Simulation summary

| Compound | Symmetry | Case | measured | Method | Volume [Å³/atom] |
|---|---|---|---|---|---|
| K2MgV2O7 | P-421m | - | K2MgV2O7 (P42/mnm): volume 16.62 Å³/atom (diffraction) | r2SCAN+U | 16.6 |
| InAl2N3 | I-4m2 | - | - | DFT-PBEsol | 12.0 |
| Ir2SrSi2 | I4/mmm, #139 | - | - | DFT-r2SCAN | 17.8 |
| Pb4Sr2O4BrCl3 | P1, #1 | (001) in-plane biaxial strain of -3% | - | r2SCAN+rVV10 | 23.3 |
| SnMgO3 | Ibca, #73 | - | - | DFT-HSE06 | 11.5 |
| defect chalcopyrite Ga2CdSe4 | I-4, #82 | - | volume 25.28 Å³/atom (diffraction) | r2SCAN+rVV10 | 25.5 |
| GaCdAsO | Pca2_1, #29 | - | - | r2SCAN+rVV10 | 18.1 |
| ZnPt2 | P6_3/mmc, #194 | - | - | DFT-r2SCAN | 14.8 |
| Pb2TiBaO6 | P4mm, #99 | - | - | DFT-HSE06 | 14.7 |
| SiAs2S5 | P21/c | - | - | r2SCAN+rVV10 | 24.2 |
| Ni3Co2 | Fdd2, #43 | - | - | DFT-r2SCAN | 10.7 |
| Zn3Cd2Te5 | I-4m2, #119 | - | - | DFT-PBEsol | 30.3 |